Calculated properties

[DFT (r2SCAN)] ZrZnGaAl [Pmmm, #47]: density = 6.35 g/cm³, energy above competing phases = -1 meV/atom, cohesive energy = 3.92 eV/atom, states at Fermi level = 0.22 per eV per atom
[r²SCAN+rVV10] PdInGaTe4 [I-4, #82]: formation energy = -0.36 eV per atom
[scattering in proportion to the density of states in r²SCAN] Zn2GeS4 [I-4, #82], temperature: 300, doping: 19: Seebeck coefficient with 10¹⁹ electrons per cm³ at 300 K, with scattering in proportion to the density of states = -91 μV/K, Seebeck coefficient with 10¹⁹ holes per cm³ at 300 K, with scattering in proportion to the density of states = 349 μV/K
[a learned potential, quasi-harmonic to first order, on a structure that the potential relaxed and DFT didn't] La3TiSb5 [P63/mcm, #193]: thermal expansion along c at 300 K by a learned potential = 15.3 10⁻⁶/K
[DFT (PBEsol)] Ga3AlP4 [P3m1]: theoretical smallest direct gap = 1.427 eV
[r²SCAN+rVV10] KMg4As3 [R-3m]: theoretical Kane energy of the transition across the least direct gap = 1.84 eV, theoretical height of the onset of absorption above the band gap = 0.44 eV
[HSE06@PBE] TlNaI2 [P4/mmm, #123]: theoretical smallest direct gap = 3.089 eV
[r²SCAN+rVV10] UV2O8 [C2/m]: density = 6.00 g/cm³, energy above competing phases = 53 meV/atom, cohesive energy = 6.24 eV/atom; vs experimental value: UV2O8 (orthorhombic, Pnma): density 4.43 g/cm³ (experimental density)
[DFT (r2SCAN)] RbTiIO6 [P312]: formation energy = -1.65 eV per atom
[DFT (PBE)] La2Te3 [Fddd], no spin: density = 5.21 g/cm³, cohesive energy = 4.70 eV/atom; vs experimental value: La2Te3 (I-43d): cohesive energy 4.76 eV per atom (heats of formation); La2Te3 (Th3P4-defect structure, I-43d): density 6.6 g/cm³
[r²SCAN+rVV10] Rb2TlAuS2 [Cc, #9]: bulk modulus = 21 GPa
[DFT (r2SCAN)] Ca6Au2N3Cl [P-3m1]: density = 4.99 g/cm³, energy above competing phases = 12 meV/atom, cohesive energy = 4.13 eV/atom
[DFT (r2SCAN)] Bi2CoMnO6 [R3, #146]: largest atomic moment = 2.58 μB, magnetisation = 0.00 T
[DFT (r2SCAN)] Sr2As [I4/mmm, #139]: formation energy = -1.05 eV per atom
[r²SCAN+rVV10] NaIn5Se5S3 [R3m, #160]: density = 5.16 g/cm³, energy above competing phases = 46 meV/atom, cohesive energy = 3.42 eV/atom
[DFT (PBEsol)] Ga [Fm-3m] (remark: doubtful: it includes the strain energy of another functional's geometry): energy relative to the Cmce structure = 13.86 meV/atom
[DFT (PBEsol)] GaSb, (110) film, about 9 Å thick, with P for the outermost Sb: ionization energy = 4.87 eV
[hybrid DFT (HSE06)] Mg4As2S [Fd-3m]: theoretical least direct gap = 0.89 eV
[DFT (PBEsol)] MgS2 [Pa-3, #205] (remark: without LO-TO splitting): highest zone-center phonon = 490 cm⁻¹
[DFT (r2SCAN)] Cu3MnTe4 [P-43m, #215]: formation energy = -0.19 eV per atom
[HSE06+D3] Li4B3N3Te2 [P321, #150]: theoretical band gap = 3.39 eV
[WC] CuAl5 [P4/mmm]: density of states within about 0.2 eV of the Fermi level = 0.397 states/eV per atom
[DD-r²SCANH with spin-orbit coupling] KAg2PS4 [I-42m]: theoretical band gap = 2.75 eV; vs experimental value: band gap 2.92 eV (powder, optical absorption edge)
[hybrid DFT (HSE06)] HgAuI3 [Cc, #9]: theoretical least direct gap = 2.53 eV
[DFT (PBE)] Ti3Fe10Si7 [I4/mmm, #139]: magnetic moment = 0.00 μB per atom
[HSE06@PBE] GeSi5N8 [I-4]: theoretical smallest direct gap = 5.391 eV
[DFT (r2SCAN)] La2NiSnTe [P63/mmc, #194]: formation energy = -1.19 eV per atom
[DFT (r2SCAN)] Ta3SnH2 [Ama2]: formation energy = -0.12 eV per atom
[r²SCAN+D4] LiCd2BrCl4 [R3m, #160]: lowest optical vibration at Γ = 18 cm⁻¹, highest vibration at Γ, with the longitudinal shift = 470 cm⁻¹, least principal static permittivity = 7.12
[DFT (r2SCAN)] Ru3Rh4P4 [P-6m2, #187]: theoretical band gap = 0.00 eV
[PET-OMat-S (machine-learned potential)] body-centered cubic molybdenum: volume = 15.8 Å³ per atom; vs experimental value: volume 15.57 Å³/atom (diffraction)
[DFT (PBEsol)] HfNb2CN2 [P-3m1, #164]: volume = 11.0 Å³ per atom